Compound & Space group & Method & Volume per atom [Å3/atom] & observed \\
\hline
InTiAlP3 & P3m1 & PET-OMat-S (machine-learned potential) & 23 & - \\
Ca$_3$Cd$_4$ & #139 & PBE & 27 & - \\
Pt$_2$ZnGa$_3$ & #115 & r2SCAN & 17 & - \\
Li$_2$Cd$_2$W$_2$O$_9$ & #165 & r2SCAN & 12 & - \\
Ca$_4$Tl$_3$Ge$_4$ & #12 & r2SCAN & 25 & - \\
Cd2ZnSe3 & I-4m2 & RPBE & 29 & - \\
Zr$_2$Cu$_4$Ga & #166 & r2SCAN & 15 & - \\
Na3Sc(BO3)2 & P312 & r2SCAN & 12 & Na3Sc(BO3)2 (P21/c): volume 11.13 Å³/atom (153 K, diffraction) \\
zinc-blende aluminum monophosphide & - & PBEsol & 20 & - \\
Sr$_2$RuSi & #129 & r2SCAN+rVV10 & 32 & - \\
SrMnZnAs$_2$ & #164 & r2SCAN+rVV10 & 22 & - \\
Tb$_2$Ni$_2$In & #65 & r2SCAN & 20 & - \\